BaRhAl$_{2}$ [Pnma] / r²SCAN / formation energy from the elements: -0.58 eV atom⁻¹
LuNiSi$_{3}$ [Cmmm] / optB86b-vdW / formation energy from the elements: -0.66 eV atom⁻¹
AgIn2AsSe2 [I-4m2] / r2SCAN+rVV10 / formation energy from the elements: -0.44 eV atom⁻¹
MgZn2-type DyOs$_{2}$ / r²SCAN / formation energy from the elements: -0.37 eV atom⁻¹
Cu$_{3}$AsSe$_{4}$ [P$\bar{4}$3m] / r²SCAN / formation energy from the elements: -0.19 eV atom⁻¹; vs measured: Cu3AsSe4 (I-42m): formation enthalpy -146.3 kJ/mol (powder, 298 K, EMF)
Tb$_{3}$Co$_{4}$Sn$_{13}$ [Pm$\bar{3}$n] / r²SCAN / formation energy from the elements: -0.26 eV atom⁻¹
Ag$_{4}$BrF$_{3}$ [Cmmm] / r²SCAN / formation energy from the elements: -0.95 eV atom⁻¹
ordered Mg$_{0.5}$Zn$_{0.5}$Pt$_{3}$ [P4/mmm] / r²SCAN / formation energy from the elements: -0.50 eV atom⁻¹
C$_{7}$H$_{5}$Cl$_{5}$OTi [P$\bar{1}$] / r2SCAN+rVV10 / formation energy from the elements: -0.64 eV atom⁻¹
Ba4Zn3Si [Pmm2] / r²SCAN / formation energy from the elements: -0.25 eV atom⁻¹
Zn2SeTe [I-42d] / SOGGA (remark: doubtful: it includes the strain energy of another functional's geometry) / formation energy from the elements: -0.46 eV atom⁻¹
C$_{6}$H$_{4}$BrNO [P2$_{1}$/c] / r2SCAN+rVV10 / formation energy from the elements: -0.07 eV atom⁻¹
SnLaSbO6 [No. 162] / PBEsol / formation energy from the elements: -2.22 eV atom⁻¹
Na$_{3}$ScCl$_{6}$ [R$\bar{3}$] / r2SCAN+D3(BJ)-ATM / formation energy from the elements: -2.29 eV atom⁻¹
c-indium oxide / r2SCAN+rVV10 / formation energy from the elements: -1.91 eV atom⁻¹; vs measured: formation enthalpy -926 kJ/mol (C-M2O3 type, 298 K)
NiZnGaAl [F-43m] / PBEsol / formation energy from the elements: -0.09 eV atom⁻¹